Computed values

half-Heusler HoNiSb / GGA-PBE (remark: 4f moments left out) / magnetic moment per atom 0.0 μB/atom
B2W3Y (No. 191) / GGA-PBE / formation energy from the elements 0.0 eV per atom
ordered GeSe0.5Te0.5, 2D sheet, ΔL/L_0 = +2% along the in-plane direction orthogonal to a shortest lattice vector, other dimensions clamped / r2SCAN+rVV10 (remark: doubtful: two programs disagree under rev-vdW-DF2) / d_max from Te to its first coordination shell 3.505 Å
MnO8P2Sr (No. 15) / r2SCAN+U / crystal density 3.74 g cm⁻³ / energy above the lowest-energy combination of other phases -16 meV per atom
corundum-type O3Rh2 / HSE / formation energy from the elements -0.9 eV per atom [experiment: O3Rh2 (phase not stated): formation enthalpy -382.39 kJ/mol (298 K)]
Ba4Bi4CaHg (No. 23) / GGA-PBEsol / mean atomic volume 40 Å³ per atom
hexagonal NiS / GGA-PBEsol / ρλ figure of merit for basal-plane transport 13.90 10⁻¹⁶ Ω m² / (ρλ)_c 6.877 10⁻¹⁶ Ω m²
La4O9S3Ti3 (No. 129) / r2SCANh / mean atomic volume 16 Å³ per atom
diamond (C), doped with 10^20.1 cm⁻³ B, grown at 1700 °C / HSE (25% exact exchange, 33% in cubic BN) defect energies in mass action / log10 of the hole concentration in cm⁻³ 19.01 / log10 dopant solubility [cm^-3] 19.82 / supersaturation in energy terms 0.217 eV
BaHfS3 (No. 186), gap: HSE06, wavelength: 589, thickness: 500 / r2SCAN with independent particles and HSE06's gap / polarization anisotropy of the absorption onset 0.63 eV / α at λ = 589 nm 28.31 per μm / maximum theoretical power conversion efficiency (PCE) of a solar absorber layer 500 nm thick 25.9 % / independent-particle electronic dielectric constant 7.18
Ba2P2STh (No. 164) / HSE / theoretical E_gap 1.2 eV
Hf2S8SnZr (No. 10), bismuth-on-hafnium substitution (Bi_Hf) (site 2 of 2), 1 out of 4 / GGA-PBEsol (remark: doubtful) / M_tot per cell 0.061 μB / largest local magnetic moment (spin contribution) 0.006 μB
zinc-blende CdTe (F-43m), -2% biaxial strain in the (001) plane / GW (G0W0@PBEsol) / theoretical E_gap 1.3 eV [experiment: unstrained CdTe (F-43m): band gap 1.56 eV (0 K)]
CaB2C6 (P6/mmm) / r²SCAN / lowest of the three principal plasma energies 0.71 eV / solar absorptivity of a planar surface 58 % / plasmonic quality factor −ε_1/ε_2 at 532 nm 0.84 / reflectivity R(λ = 532 nm) 51 % / visible light transmittance of a film 10 nm thick 48 %
ClNbSe (No. 186) / optB86b-vdW / mean atomic volume 21 Å³ per atom
GaAl2SbAs2 (I-4m2) / PET-OMAD-S (machine-learned potential) / min. optical phonon freq. at Γ (imag. as negative) 66.46 cm^-1
GaP, 2D sheet / r²SCAN (remark: doubtful) / work function φ 5.9 eV
trigonal Bi2Mg3, (11-20) surface plane, 9.4 Å thin film / revPBE+D3(BJ) / E_surf 0.8 J/m^2
Cu2InAlO4 (P-3m1) / SevenNet-0 (machine-learned potential) / mean atomic volume 12 Å³ per atom
Al (No. 225), under uniaxial strain of +1% in the [110] direction / PET-MAD-S 1.6 (machine-learned potential) / mean atomic volume 16 Å³ per atom [experiment: unstrained Al (Fm-3m): volume 16.60 Å³/atom (diffraction)]
CLa2Mn2Si2 (No. 12), double counting: fixed, kelvin: 600 / PBEsol+DMFT at 600 K with a fixed double counting, paramagnetic / DMFT-calculated electronic gap of the paramagnet 0.0 eV / DMFT mass enhancement 3.2 / Sommerfeld parameter γ per f.u. in dynamical mean-field theory (DMFT) 45.2 mJ/(mol K²) / largest long-lived local moment along one axis in paramagnetic DMFT 1.8 μB / largest equal-time local moment along one axis in DMFT 2.64 μB
face-centered cubic Ag, -3% biaxial strain parallel to (001) / PBE+D3(BJ) / mean density of states in a window of roughly ±0.2 eV centred on E_F 0.261 states/eV per atom / average Fermi velocity 14.25 10⁵ m/s / directionally averaged bare plasma frequency 9.279 eV / ω_p (basal plane) 9.270 eV / Drude plasma energy ħω_p along the c axis 9.296 eV / (ρλ)_avg over directions 8.329 10⁻¹⁶ Ω m² [experiment: unstrained Ag (Fm-3m): plasma energy 9.02 eV (Drude fit to optical data), plasma energy 9.12 eV (Drude model)]
AlKS2 (No. 33) / HSEsol / theoretical E_g^dir 4.77 eV / crystal density 2.17 g cm⁻³ / energy above the lowest-energy combination of other phases 66 meV per atom
AcBiO6Ra2 (No. 225) / r2SCANh / magnetic moment per atom 0.0 μB/atom